Simulation summary

KOH·H₂O (Cm) by r2SCAN+rVV10 => net spin moment 0.00 μ_B/atom
CaLa₃H₈ (Pm-3m) by DFT (r2SCAN) (remark: the magnetic order is undecided) => net spin moment 0.00 μ_B/atom
LiInCl2 (I4/mcm) by r2SCAN+rVV10 => net spin moment 0.00 μ_B/atom
Heusler Co₂ZrSn by DFT-PBE => net spin moment 0.50 μ_B/atom; vs experiment: saturation moment per atom = 0.45 μB (polycrystal, SQUID magnetometry)
CNOF₅ (Pm) by rev-vdW-DF2 => net spin moment 0.00 μ_B/atom
ScMg2 (Fd-3m) by DFT (r2SCAN) (remark: the magnetic order is undecided) => net spin moment 0.17 μ_B/atom
AgTiF₆ (P2₁/c) by r2SCAN+U => net spin moment 0.00 μ_B/atom
Lu₂YPt₂ (R-3) by DFT (r2SCAN) => net spin moment 0.00 μ_B/atom